Measured properties

Experiment gives InC8NO8 (Pbcn, 72 atoms per cell, 100 K, diffraction) a conventional cell volume of 969.5 Å³.
Experiments find that NdOsO4 (Pna21, 48 atoms per cell, diffraction) has a conventional cell volume of 615.6 Å³.
Experiment gives LaOCl (P4/nmm, Z = 2, 301 K, X-ray powder diffraction) a conventional cell volume of 116.8 Å³.
Experiment gives YFe2Ge2 (ThCr2Si2-type tetragonal, I4/mmm, Z = 2, X-ray powder diffraction refinement) a conventional cell volume of 164.7 Å³.
Experiments find that MoIr3 (P63/mmc, 8 atoms per cell, polycrystal, X-ray powder diffraction) has a conventional cell volume of 114.3 Å³.
Experiment gives Ti5Si3 (D8_8, P63/mcm, 16 atoms per cell) a conventional cell volume of 246.4 Å³.
Experiments find that ZrNiSi (Pnma, Z = 4, quoted from experiment) has a conventional cell volume of 179.3 Å³.
Experiments find that NpCo2 (Laves phase, Fd-3m, Z = 8, polycrystal) has a conventional cell volume of 349.4 Å³.
Experiments find that CaCO3 (calcite, R-3c, hexagonal axes, 30 atoms per cell, X-ray powder diffraction) has a conventional cell volume of 367.2 Å³.
Experiment gives Na2PtO3 (C2/c, 48 atoms per cell, diffraction) a conventional cell volume of 539 Å³.
Experiments find that Pa (α-Pa type, I4/mmm, 2 atoms per cell) has a conventional cell volume of 50.46 Å³.
Experiment gives NiGa (CsCl type, Pm-3m, Z = 1) a conventional cell volume of 23.89 Å³.